Calculated properties

YSc2AlS6 (R3) (evaluated at temperature T = 300 K) was studied in r2SCAN, where its lattice thermal conductivity (a) equals 3.2 W/(m K), its lattice thermal conductivity (b) equals 3.2 W/(m K) and its lattice thermal conductivity (c) equals 3.7 W/(m K).
RuSc on a-Al2O3 was studied in r2SCAN with HSE06 band edges (remark: a learned potential made the glass; doubtful), where its hole barrier equals 4.761 eV.
K2SrTc2O5F2 (I4/mmm) was studied in HSE06, where its calculated least direct gap equals 2.88 eV.
Within HSE06, Ba2Zr3RuF20 (P1) is found to have a calculated band gap of 2.64 eV.
a film of InSb(110) (F-43m) on CdS(11-20) (P6_3mc) was studied in r2SCAN+rVV10, where its work of separation equals 0.38 J/m², its shortest distance across equals 2.53 Å and its interface dipole equals -0.23 eV.
CdHgZn2Se4 (Pm) was studied in Stillinger-Weber (force field), where its volume equals 25.2 Å³/atom.
Within r2SCAN, InBiS2 (C2/m) (at p = 8 GPa) is found to have a volume of 22.8 Å³/atom.
Within r2SCAN, fluorite-type PtAl2 (Fm-3m) is found to have a rms displacement along one axis at 0 K (Pt) of 0.031 Å and a rms displacement along one axis at 0 K (Al) of 0.051 Å.
Ba3Cr2ZrO9 (C2) was studied in r2SCAN+U, where its distance to the next valence band of its spin equals 0.03 eV.
YCoGa (C2/m) was studied in r2SCAN, where its formation energy equals -0.41 eV/atom.
Within r2SCAN+rVV10, HgGe2S4 (I4/m) is found to have a field gradient Vzz (Ge) of -1.97 ×10²¹ V/m², a field gradient's asymmetry (Ge) of 0.00, a quadrupole coupling size (Ge) of 9.35 MHz, a highest NQR line (Ge) of 1.56 MHz, a field gradient Vzz (S) of -16.7 ×10²¹ V/m² and a field gradient's asymmetry (S) of 0.57.
Within r2SCAN, Mn2Pd9Al (P4/mmm) is found to have a volume of 14.7 Å³/atom.
A neutral vacancy on the O sublattice in MnCl2·H2O (Pnma) (under oxygen-rich conditions) was studied in r2SCAN+U+rVV10, where its formation energy equals 3.67 eV.
Ca2ZnN2 (C2/m) was studied in r2SCAN, where its volume equals 16.3 Å³/atom. Experimentally, Ca2ZnN2 (I4/mmm) has a volume of 16.26 Å³/atom (diffraction).
Sn6SiO8 (F-43m) was studied in r2SCAN, where its formation energy equals -1.67 eV/atom.
Within PBEsol, MnIrCoGe (F-43m) is found to have a net magnetic moment of 1.25 μB/atom.
Within r2SCAN, SrCu4Si (Cmmm) is found to have an elastic constant (C44) of 47.8 GPa, an elastic constant (C55) of 55.7 GPa and an elastic constant (C66) of 29.0 GPa.
Ba3Fe2TeO9 (P6_3mc) (evaluated at temperature T = 600 K) was studied in r2SCAN+U, where its lattice thermal conductivity within one 100 nm grain (a) equals 1.5 W/(m K), its lattice thermal conductivity within one 100 nm grain (b) equals 1.5 W/(m K) and its lattice thermal conductivity within one 100 nm grain (c) equals 1.4 W/(m K).
Within r2SCAN, ZrRuIr2 (P4/mmm) is found to have an elastic Debye temperature of 391.0 K.
Within r2SCAN, VMoN2 (P63/mmc) is found to have a states at the Fermi level of 0.36 per eV per atom.
Within r2SCAN, Ru2SiB2 (I4/mmm) is found to have a volume of 10.3 Å³/atom.
I4/mmm K2HgO2(001) on I41/a SrMoO4(001) was studied in r2SCAN+rVV10, where its work of separation equals 0.505 J/m², its shortest distance across equals 2.67 Å and its interface dipole equals -2.36 eV.
Within r2SCAN+rVV10, the BiTe2(010) surface (C2/m) (terminated by BiTe2 over BiTe2) is found to have a tensile surface stress averaged over directions of 0.2 N/m.
Within the Boltzmann equation for a metal (r2SCAN, scaled by Ziman's formula, with PBEsol's spin-orbit correction), Ca5Ni2Sb (I4/mcm) is found to have a phonon-limited resistivity at 77 K by Ziman's formula in r2SCAN, with any correction for spin-orbit coupling of 12.38 μΩ cm.
Sr2(NO3)(OH)3 (P-62m) was studied in HSE06, where its calculated least direct gap equals 5.24 eV and its calculated band gap with spin-orbit coupling equals 4.74 eV.
RbGeF5 (P4/mmm) was studied in HSE06, where its calculated least direct gap equals 7.69 eV and its calculated band gap with spin-orbit coupling equals 7.69 eV.
Ho on K's site in Rb2K2OI2 (I4/mmm) was studied in r2SCAN+rVV10 with HSE06 band edges (remark: further charges may be stable), where its emission width at 300 K (hole capture at charge +1) equals 0.46 eV.
Within HSE06, NdMo2SbO9 (C2/c) (remark: 4f levels left out) is found to have a calculated band gap of 4.28 eV.
Within r2SCAN, HfSb (Fm-3m) is found to have a volume of 24.2 Å³/atom.
Within r2SCAN+rVV10, Ba4TiSb4 (P4_2/nmc) is found to have a percent change of axes for 1 percent of volume (a) of 0.32 and a percent change of axes for 1 percent of volume (c) of 0.36.
Within r2SCAN, KTlTiO3 (C2/c) is found to have an energy above hull of 57 meV/atom, a cohesive energy of 5.00 eV/atom, a density of 5.42 g/cm³ and a formation energy with spin-orbit coupling of -2.282 eV/atom.
Within RS-DDH, a substitutional Mg impurity at the Li site in LiO (C2/m) (1 out of 24) is found to have a calculated widest gap near the Fermi level of 5.215 eV, a calculated gap between filled and empty levels of 5.215 eV, a net spin moment of the cell of 1 μB and a largest spin moment on one atom of 0.473 μB. As measured, undoped LiO (P63/mmc) has an optical gap of 3.0 eV (powder, 295 K, UV/Vis diffuse reflectance).